We ran r²SCAN on monoclinic In$_{2}$Au [C2/m, monoclinic] and found that its occupation n_5d per Au atom is 9.6, its normalized first moment of the occupied Au 5d projected density of states about E$_{F}$ is -5.15 eV, its occupation n_5s per In atom is 1.3, its normalized first moment of the occupied In 5s projected density of states about E$_{F}$ is -5.14 eV, its occupation n_5p per In atom is 1.9 and its normalized first moment of the occupied In 5p projected density of states about E$_{F}$ is -3.60 eV.
When NaH(100) with a TiW(100) [bcc (100)] overlayer is calculated with r2SCAN+rVV10, the shortest nearest-neighbor distance across the interface is 1.84 Å and the interface dipole is 2.68 eV.
We ran r²SCAN on cubic NiHoSb [F-43m, cubic] and found that its G is 64.9 GPa, its Young's modulus (Y) is 161 GPa, its Poisson coefficient is 0.24, its crystal density is 9.23 g/cm³, its B is 102 GPa and its universal elastic anisotropy index is 0.19.
We ran r2SCAN+U on trigonal gadolinium iron borate (GdFe$_{3}$(BO$_{3}$)$_{4}$) [P3$_{1}$21, trigonal] and found that its AFM–PM transition temperature T$_{N}$ is 41 K, its mean-field estimate of the ordering temperature is 71 K, its paramagnetic Curie temperature θ$_{p}$ is -63 K, its energy span of the magnon dispersion is 8.9 meV, its maximum magnon velocity is 0.86 km/s and its min. magnon speed is 0.66 km/s. Experiment gives it a Néel temperature of 37 K (for Fe, of the Fe moments, by specific heat and spectroscopy, on a single crystal).